beta-acetonitrile (methyl cyanide) was studied in r2SCAN+D3(BJ), where its cell volume per atom equals 9.5 A^3/atom. In the lab, C2H3N (Cmc21) shows a volume of 10.74 Å³/atom (206 K, diffraction).
A (102) slab of Cu2BeSnTe4 (I-4) was studied in HSE06, as a correction to r2SCAN, where its surface HSE06 ionization potential equals 5.43 eV and its surface HSE06 electron affinity equals 4.68 eV.